rhombohedral SrCa8Pd6 (11-20) in R-3, no. 148, 8.6 Å film
functional: r2SCAN
computed band gap: 0.0 eV

monoclinic zirconium pentatelluride in Cm, no. 8
functional: HSE06
computed band gap: 0.6 eV
experimental value: ZrTe5 (Cmcm): optical gap 0.07 eV (single crystal, sample B, sample-dependent absorption onset, optical conductivity)

Be2ZnSe3 in Cc
functional: HSE06
computed band gap: 3.6 eV

triclinic Rb4SnSiTe6 in P1, no. 1
functional: r2SCAN+rVV10
computed band gap: 1.4 eV

PbSnTe2 in R3m, +1.2% uniaxial strain along [1-100]
functional: TASK
computed band gap: 1.0 eV

orthorhombic CsAlO(TeO3) in Cmc21, no. 36
functional: an optimally tuned hybrid with spin-orbit coupling
computed band gap: 6.4 eV

rhombohedral Sr2MgAl in R3m, no. 160
functional: HSE06
computed band gap: 0.0 eV

YAlO3 in Pnma
functional: HSE06
computed band gap: 7.4 eV

Ba2Cu2TeSF2 in P4mm
functional: HSE06
computed band gap: 2.3 eV

tetragonal CaFeMnP2 in I-4m2, no. 119
functional: HSE06
computed band gap: 0.0 eV

orthorhombic Rb2NaInO3 in Cmme, no. 67
functional: HSE06
computed band gap: 3.2 eV

hexagonal Mg6AgGa2 in P-62m, no. 189
functional: PBEsol
computed band gap: 0.0 eV

monoclinic Na3Ce2YS6 in C2/m, no. 12
functional: r2SCAN
computed band gap: 0.8 eV

tetragonal PdGeRuO6 in P42nm, no. 102
functional: r2SCAN
computed band gap: 0.5 eV

monoclinic Cu2SiSe3 in Cc, no. 9
functional: HSE06
computed band gap: 1.4 eV

orthorhombic In3GaP2Bi2 in Amm2, no. 38
functional: PBEsol+D3(BJ)
computed band gap: 0.0 eV

orthorhombic TaCoSe5 in Cmcm, no. 63, +1.5% uniaxial strain along [100]
functional: rev-vdW-DF2
computed band gap: 0.0 eV

Ni6InTe2 in I4mm
functional: r2SCAN
computed band gap: 0.0 eV

Na2MgZrSe4 in P2/m, +0.5% biaxial strain in the (010) plane
functional: HSE12
computed band gap: 1.7 eV

triclinic KUI2Br8 in P-1, no. 2
functional: HSE06
computed band gap: 2.0 eV

trigonal PbTmInBr6 in P-31c, no. 163
functional: HSE06
remark: 4f levels left out
computed band gap: 3.8 eV

graphite (carbon) in P63/mmc, no. 194, +4.5% shear strain between [11-20] and [0001]
functional: HSE06
computed band gap: 0.0 eV
experimental value: unstrained C (graphite, P63/mmc): band gap 0.0 eV (0 K)

monoclinic Zn5S3Se2 in Cm, no. 8
functional: HSE06
computed band gap: 2.7 eV

monoclinic Ba2Ir3O8 in C2/m, no. 12
functional: HSE06
computed band gap: 1.4 eV

KFeZrSe3 in P21/m
functional: HSE06
computed band gap: 0.9 eV

Cd0.932Ge0.068Se in P63mc, random alloy
functional: HSE06
computed band gap: 1.1 eV

cubic K2NbRuO6 in Fm-3m, no. 225
functional: HSE06
remark: doubtful: a missing or small moment may come from starting with too little spin, or none
computed band gap: 0.0 eV

orthorhombic DyAl3C3 in Pbca, no. 61
functional: HSE06
remark: 4f levels left out
computed band gap: 0.5 eV

Ra2ScWO6 in R-3m
functional: HSE06
computed band gap: 0.7 eV

BaFe(CO3)2 in P-1
functional: HSE06
computed band gap: 3.9 eV

M-YTaO4 in C2/c, +3% uniaxial strain along [100], other dimensions held
functional: PBE0
computed band gap: 6.6 eV
experimental value: unstrained YTaO4 (C2/c): band gap 5.0 eV (transmittance)

monoclinic AgPb2Br5 in C2/c, no. 15, at 0.5 GPa
functional: TASK
computed band gap: 3.1 eV